SCC-DFTB (tight binding) run on 3C-elemental silver, P = 15 GPa finished: atomic volume = 17.1 Å³ per atom [measured: Ag (Fm-3m) at ambient pressure: volume 17.05 Å³/atom (293 K, diffraction)]
PBEsol run on HfWCN in P3m1 finished: directionally averaged resistivity–mean free path product = 15.43 10⁻¹⁶ Ω m², ρ0λ within the basal plane = 10.77 10⁻¹⁶ Ω m², (ρλ)_c = 115.9 10⁻¹⁶ Ω m², ν (Hill average) = 0.239, longitudinal acoustic velocity (polycrystalline average) = 6.248 km/s, transverse wave speed cT in a polycrystalline solid = 3.657 km/s
r²SCAN run on hexagonal HfTi2 in P6/mmm, (11-20)-oriented surface finished: electron work function = 4.21 eV
r²SCAN run on rhombohedral CaGaAsF in R-3m (remark: with a line 87% as strong at 220 cm⁻¹) finished: frequency ω of the phonon with the highest infrared intensity = 310 1/cm
a learned potential, quasi-harmonic to first order, on a structure that the potential relaxed and DFT didn't run on tetragonal MgCu4Zn8 in I4/mmm finished: direction-averaged linear CTE at 300 K (MLIP) = 20.4 ppm/K, mean Grüneisen constant at 300 K using a machine-learned force field = 2.04, constant-volume temperature derivative of pressure at 300 K from a machine-learned force field = 5.69 MPa/K, lattice thermal expansion coefficient (1/a)(da/dT) at 300 K with an ML potential = 19.3 ppm/K, coefficient of thermal expansion in the b direction at 300 K calculated with a machine learning interatomic potential = 19.3 ppm/K, MLIP-predicted c-axis CTE at 300 K = 22.7 ppm/K
r2SCAN+rVV10 run on rhombohedral NiMnO2 in R-3m finished: atomic volume = 9.7 Å³ per atom
the learned potential PET-OMATPES, at its own relaxed structure and not DFT's run on hexagonal V4NiSb4 in P63/mmc finished: V0 (MLIP-relaxed structure) = 19.77 Å³ per atom, E_f (MLIP energies, MLIP-relaxed geometries) = -0.176 eV atom⁻¹, MLIP energy above competing phases (MLIP-relaxed structures) = 58 meV per atom
HSE06 run on rhombohedral Li2Er8H8S9 in R3m (remark: 4f levels left out) finished: computed minimum vertical gap between the valence and conduction bands = 2.42 eV
PBEsol run on BaPd2Pb2 in P4/nmm, wavelength: 532, thickness: 10 finished: chroma C* = 18, integrated solar absorptance A_sol of an optically flat surface = 38 %, light transmittance τv of a layer of thickness 10 nm under daylight illumination = 46 %, hyperbolic window width ΔE = 0.00 eV, 532 nm reflectivity contrast between light polarizations = 1 points
HSE06 run on tetragonal lutetium oxide fluoride in P4/nmm finished: computed E_gap = 4.71 eV
r²SCAN run on hexagonal ZnMoN2 in P63mc finished: magnetic moment = 0.00 Bohr magnetons per atom
HSE06+D3 run on monoclinic Al(NH3)2Br3 in C2/m finished: atomic volume = 13.7 Å³ per atom
r2SCAN+rVV10 run on AcBr2F in P63/mmc finished: atomic volume = 28.8 Å³ per atom
PBEsol run on delta-TiH2 in Fm-3m, -1% biaxial strain in the (001) plane finished: ρ0λ within the basal plane = 12.04 10⁻¹⁶ Ω m², (ρλ)_c = 11.24 10⁻¹⁶ Ω m², energy difference ΔE with respect to the unstrained lattice = -0.677 meV per atom, mean in-plane normal stress in the tension-positive convention = 0.786 GPa
PBEsol run on orthorhombic TlAgTe in Pnma finished: clamped-ion dielectric permittivity ε(∞) = 20.83, frequency of the softest optical mode at the Brillouin-zone center = 25 1/cm, highest Γ-point phonon frequency including LO–TO splitting = 142 1/cm, mean polar phonon frequency = 50 1/cm
r²SCAN run on tetragonal BaZrN2 in P4/nmm finished: electron DOS mass = 1.02 m_0, smallest principal value of the conduction-band effective mass tensor = 0.23 m_0, vertical energy gap from the conduction band edge to the next band up = 0.38 eV, hole density-of-states effective mass = 1.78 m_0, mh* along the lightest direction = 0.42 m_0, mh* along the heaviest direction = 4.64 m_0
LDA run on Al3GaSb4 in P-43m finished: atomic volume = 28.2 Å³ per atom
PBEsol run on B2 ScAg in Pm-3m finished: constant-volume pressure rise per kelvin at 300 K from DFT-PBEsol = 3.76 MPa/K, abs((∂p/∂T)_V) (PBEsol, 300 K) = 3.76 MPa/K
PBE run on Cs2Ca8Pb3Bi2 in I4/mmm finished: ρ = 4.42 g/cm^3, formation energy ΔEcp relative to the most competing phases = 27 meV per atom, E_coh per atom = 2.65 eV atom⁻¹
PBEsol run on fluorite-type strontium difluoride, -3.6% (001) biaxial strain finished: lowest q = 0 optical phonon frequency ν_opt (minus sign if imaginary) = 237.9 1/cm, average lattice thermal conductivity at 300 K = 13.32 W/m·K, lattice thermal conductivity perpendicular to the c axis at 300 K = 13.34 W/m·K, c-axis lattice thermal conductivity at 300 K = 13.27 W/m·K, mean phonon thermal conductivity κph at 300 K, excluding phonon-isotope scattering = 13.35 W/m·K [measured: unstrained SrF2 (Fm-3m): thermal conductivity 9.9 W/(m K) (295 K), thermal conductivity 8 W/(m K) (single crystal); unstrained SrF2 (cubic, Fm-3m): thermal conductivity 8.3 W/(m K) (single crystal, 300 K)]
r2SCAN+U run on triclinic Y4CuFe3O12 in P-1 finished: magnetic moment = 0.15 Bohr magnetons per atom
PBE run on cubic trilithium antimonide, P = 1.5 GPa finished: computed E_gap = 0.72 eV [measured: Li3Sb (β, Fm-3m) at ambient pressure: band gap 1.25 eV]
r²SCAN run on rhombohedral Gd2Co3Ga in R-3m finished: ρ = 9.16 g/cm^3, formation energy ΔEcp relative to the most competing phases = 61 meV per atom, E_coh per atom = 4.41 eV atom⁻¹, density of states at the Fermi energy = 0.58 per eV per atom
r²SCAN run on LiBaIn2P3 in P63/mmc finished: ρ = 4.39 g/cm^3, formation energy ΔEcp relative to the most competing phases = 181 meV per atom, E_coh per atom = 3.25 eV atom⁻¹, density of states at the Fermi energy = 0.03 per eV per atom
PET-OMAD-S (machine-learned potential) run on Co2ZrSi2 in I4/mmm finished: atomic volume = 13.1 Å³ per atom
r2SCAN+SOC run on ZrNbC in R3m finished: electronic DOS in a window of about ±0.2 eV centered on the Fermi energy = 0.631 states/eV per atom, average Fermi velocity = 4.034 10⁵ m/s
HSE06 run on monoclinic Na3YIn2O6 in C2/m finished: computed E_gap = 4.06 eV
PBE run on alpha-diplatinum silicide (remark: doubtful: it includes the strain energy of another functional's geometry) finished: ΔHf = -0.65 eV atom⁻¹ [measured: formation enthalpy -190 kJ/mol (298.15 K, calorimetry)]
the Bethe-Salpeter equation for an X-ray absorption spectrum (on r2SCAN's bands) run on triclinic Pb2(HF2)(PF6)F2 in P-1 finished: Bethe–Salpeter P 1s photoabsorption cross section at the lowest-energy peak = 1.653 Mb
r²SCAN run on orthorhombic Na2HgSe2 in Ibam finished: clamped-ion dielectric permittivity ε(∞) = 5.75
r²SCAN run on trigonal GaAl in P3m1 finished: ΔHf = 0.10 eV atom⁻¹
PBE run on ZrMoSe4 in P-6m2, neutral Zr-on-Mo antisite, 24-atom cell finished: electronic DOS in a window of about ±0.4 eV centered on the Fermi energy = 0.505 states/eV per atom